Formula; Space group; System; Functional; Result; observed
dolomite (C2CaMgO6); -; at 9 GPa; GGA-PBEsol; "softest optical mode frequency at q = 0 (negative if unstable) 126.3 cm^-1; average lattice thermal conductivity at room temperature 6.918 W/m-K; lattice thermal conductivity perpendicular to the c axis at room temperature 7.236 W/m-K; κ_ph ∥ c at room temperature 6.283 W/m-K; orientation-averaged phonon thermal conductivity at room temperature for isotopically pure material 6.952 W/m-K"; C2CaMgO6 (dolomite, R-3) at ambient pressure: thermal conductivity 5.3 W/(m K) (at Earth-surface temperature), thermal conductivity 4.7 W/(m K) (single crystal, in the basal plane, 298 K), thermal conductivity 4.3 W/(m K) (single crystal, along c, 298 K)
LaRu3Si2; P6/mmm; -3% uniaxial strain along [0001]; MACE-MPA-0 (machine-learned potential); softest optical mode frequency at q = 0 (negative if unstable) 64.77 cm^-1; -
HfZr2C2N; P3m1; -; r²SCAN; softest optical mode frequency at q = 0 (negative if unstable) 114.7 cm^-1; -
Na2O; Fm-3m; -; GGA-PBEsol; "softest optical mode frequency at q = 0 (negative if unstable) 239.2 cm^-1; average lattice thermal conductivity at room temperature 8.055 W/m-K; orientation-averaged phonon thermal conductivity at room temperature for isotopically pure material 8.056 W/m-K"; -
WNbAlC; P-6m2; -; SevenNet-l3i5 (machine-learned potential); softest optical mode frequency at q = 0 (negative if unstable) 48.27 cm^-1; -
CMoTi; P3m1; -; GGA-PBEsol; softest optical mode frequency at q = 0 (negative if unstable) 179.4 cm^-1; -
AlTi3; P6_3/mmc; at 3 GPa; GGA-PBEsol; softest optical mode frequency at q = 0 (negative if unstable) 143.9 cm^-1; -
Ga3NP2; I-4m2; -; GGA-PBEsol; "softest optical mode frequency at q = 0 (negative if unstable) 90.17 cm^-1; average lattice thermal conductivity at room temperature 28.50 W/m-K; lattice thermal conductivity perpendicular to the c axis at room temperature 30.24 W/m-K; orientation-averaged phonon thermal conductivity at room temperature for isotopically pure material 29.33 W/m-K"; -
IrPt; R-3m; -1.5% biaxial strain in the (10-10) plane; r²SCAN; softest optical mode frequency at q = 0 (negative if unstable) 115.4 cm^-1; -
CSiVZr; P4/mmm; -; MACE-MPA-0 (machine-learned potential); softest optical mode frequency at q = 0 (negative if unstable) -164.1 cm^-1; -
L12 Cu3Pd; Pm-3m; +0.8% biaxial strain in the (001) plane; CHGNet 0.3.0 (machine-learned potential); softest optical mode frequency at q = 0 (negative if unstable) 97.80 cm^-1; -
Be; P6_3/mmc; -; GGA-PBEsol; "softest optical mode frequency at q = 0 (negative if unstable) 471.8 cm^-1; phonon contribution to the basal-plane electrical resistivity at room temperature 3.201 micro-ohm cm; ρ_ph(300 K) along c 4.203 micro-ohm cm; electron MFP at room temperature 60.89 nm"; resistivity 3.21 μΩ cm (in the basal plane, 293 K, critical evaluation of published data), resistivity 3.57 μΩ cm (along c, 298 K)
Heusler GeLiPd2; Fm-3m; -; PET-OMAD-S (machine-learned potential); softest optical mode frequency at q = 0 (negative if unstable) 132.6 cm^-1; -
Ge2LuNi2; I4/mmm; -; GGA-PBEsol; softest optical mode frequency at q = 0 (negative if unstable) 76.38 cm^-1; -
defect chalcopyrite Ga2Se4Zn; -; -; GGA-PBEsol; "softest optical mode frequency at q = 0 (negative if unstable) 77.35 cm^-1; mean high-frequency relative permittivity 8.027; static refractive index n(0) averaged over directions 2.833"; -
Al2TaTi; I4/mmm; -; GGA-PBEsol; "softest optical mode frequency at q = 0 (negative if unstable) 135.8 cm^-1; phonon contribution to the basal-plane electrical resistivity at room temperature 18.75 micro-ohm cm; ρ_ph(300 K) along c 18.92 micro-ohm cm; e-ph coupling constant 0.443; electron MFP at room temperature 6.455 nm"; -
AsB2Sb; R3m; +1.5% biaxial strain in the (11-20) plane; GGA-PBEsol; "softest optical mode frequency at q = 0 (negative if unstable) 110.7 cm^-1; average lattice thermal conductivity at room temperature 261.5 W/m-K; lattice thermal conductivity perpendicular to the c axis at room temperature 306.1 W/m-K; κ_ph ∥ c at room temperature 172.3 W/m-K; orientation-averaged phonon thermal conductivity at room temperature for isotopically pure material 328.7 W/m-K"; -
cubic Laves phase Mo2Zr; -; -; GGA-PBEsol; "softest optical mode frequency at q = 0 (negative if unstable) 170.8 cm^-1; e-ph coupling constant 0.294; electron MFP at room temperature 9.439 nm"; -
AgCo2Sn; Pmm2; -; MACE-MPA-0 (machine-learned potential); softest optical mode frequency at q = 0 (negative if unstable) 62.24 cm^-1; -
CdPb2Te3; P-3m1; -; GGA-PBEsol; softest optical mode frequency at q = 0 (negative if unstable) 50.40 cm^-1; -
B2NP; P-4m2; -; GFN1-xTB (tight binding); softest optical mode frequency at q = 0 (negative if unstable) 232.3 cm^-1; -
AlBTi2; P6_3/mmc; -; r²SCAN; "softest optical mode frequency at q = 0 (negative if unstable) 87.62 cm^-1; phonon contribution to the basal-plane electrical resistivity at room temperature 23.28 micro-ohm cm; ρ_ph(300 K) along c 95.97 micro-ohm cm; e-ph coupling constant 0.488; electron MFP at room temperature 4.210 nm"; -
Mg2SiO4; Fd-3m; at 7.5 GPa; GGA-PBEsol; "softest optical mode frequency at q = 0 (negative if unstable) 211.2 cm^-1; average lattice thermal conductivity at room temperature 45.15 W/m-K; orientation-averaged phonon thermal conductivity at room temperature for isotopically pure material 46.86 W/m-K"; Mg2SiO4 (forsterite, Pnma) at ambient pressure: thermal conductivity 5.12 W/(m K) (average over directions)
HfN4NbTi2; Pmm2; -; MACE-MPA-0 (machine-learned potential); softest optical mode frequency at q = 0 (negative if unstable) 83.65 cm^-1; -